Simulation summary

r2SCANh run on rhombohedral LaAgTi2O6 (space group R3) finished: V/N = 11.6 Å³/atom
PBEsol run on hexagonal dihafnium sulfide (space group P63/mmc), -1.5% (0001) biaxial strain finished: V/N = 18.5 Å³/atom
MACE-MPA-0 (machine-learned potential) run on Ca2LaNbO6 (space group C2/m) finished: V/N = 14.7 Å³/atom
r2SCAN run on trigonal Zr3TiTa16N24 (space group P312) finished: V/N = 11.2 Å³/atom
r2SCAN run on tetragonal Zr4NiSi (space group P4/mcc) finished: V/N = 19.0 Å³/atom
r2SCAN run on beta-tantalum metal (space group P42/mnm) finished: V/N = 18.4 Å³/atom; vs expt.: Ta (P-421m): volume 18.34 Å³/atom (diffraction)
r2SCAN+D3(BJ)-ATM run on monoclinic C20H8S2 (space group P21/c) finished: V/N = 10.6 Å³/atom; vs expt.: volume 10.75 Å³/atom (173 K, diffraction)
MACE-MPA-0+D3(BJ) (machine-learned potential) run on orthorhombic In3Ga2P3As2 (space group Imm2), +1% (001) biaxial strain finished: V/N = 24.9 Å³/atom
r2SCAN+rVV10 run on Fr2Rb2CuO2 (space group C2/m) finished: V/N = 38.7 Å³/atom
r2SCAN run on Sr2CuO2Cl2 (space group I4/mmm) finished: V/N = 17.7 Å³/atom; vs expt.: volume 17.63 Å³/atom (diffraction)
HSE06 run on monoclinic HfMoZr4N6 (space group Pm), +2.4% [001] uniaxial strain finished: V/N = 11.6 Å³/atom
r2SCAN run on monoclinic SrGaS3 (space group C2) finished: V/N = 23.9 Å³/atom
PET-MAD-S 1.6+D3(BJ) (machine-learned potential) run on Mg2PAt (space group I-42d) finished: V/N = 30.9 Å³/atom
r2SCAN run on monoclinic K2Na2Eu4Nb2O13 (space group C2/c) finished: V/N = 14.8 Å³/atom; vs expt.: volume 14.85 Å³/atom (294 K, diffraction)
r2SCAN run on monoclinic Ca2Cu7Zn3 (space group P2/m) finished: V/N = 15.4 Å³/atom
PET-MAD-S 1.6 (machine-learned potential) run on B3 magnesium telluride, +0.5% (110) biaxial strain finished: V/N = 33.9 Å³/atom; vs expt.: unstrained MgTe (P63mc): volume 32.42 Å³/atom (diffraction)
r2SCAN run on Hf0.25V0.75B2 (space group P6/mmm), disordered solid solution finished: V/N = 8.3 Å³/atom
PBEsol run on cubic LaAlF6 (space group Fm-3m) finished: V/N = 17.6 Å³/atom
rMS-RPBEl run on orthorhombic Nb2IrCo5 (space group Amm2) finished: V/N = 12.3 Å³/atom
r2SCAN+rVV10 run on rhombohedral TlAgCa2Br6 (space group R3) finished: V/N = 31.8 Å³/atom
PET-MAD-S 1.6 (machine-learned potential) run on orthorhombic NbPt (space group Amm2), +1% [001] uniaxial strain finished: V/N = 16.7 Å³/atom
MACE-MPA-0 (machine-learned potential) run on rhombohedral BeZnTe2 (space group R3m), +1.2% (0001) biaxial strain finished: V/N = 26.7 Å³/atom
r2SCAN run on orthorhombic Sr3H5Cl (space group Cmcm) finished: V/N = 17.0 Å³/atom
PET-OMAD-S (machine-learned potential) run on RbZnInBr6 (space group P312) finished: V/N = 34.2 Å³/atom
r2SCAN run on hexagonal LaRh3Zn2 (space group P6/mmm) finished: V/N = 17.3 Å³/atom
HSE06 run on trigonal Pb5ZnSeTe5 (space group P3m1) finished: V/N = 32.7 Å³/atom
r2SCAN run on orthorhombic La2Mg4CoPt (space group Amm2) finished: V/N = 23.4 Å³/atom
SevenNet-l3i5 (machine-learned potential) run on trigonal MgSc2GeO6 (space group P-3m1), -0.8% (0001) biaxial strain finished: V/N = 12.7 Å³/atom
r2SCAN+rVV10 run on wurtzite-stannite Ag2ZnGeS4 finished: V/N = 21.1 Å³/atom
HSE06 run on MgNbPt2 (space group P4/mmm) finished: V/N = 15.7 Å³/atom
r2SCAN run on NaBaCoWO6 (space group F-43m), no spin finished: V/N = 11.5 Å³/atom
PET-OMAD-S (machine-learned potential) run on CaIrO3-type magnesium metasilicate finished: V/N = 8.2 Å³/atom; vs expt.: MgSiO3 (Pbca): volume 10.39 Å³/atom (diffraction)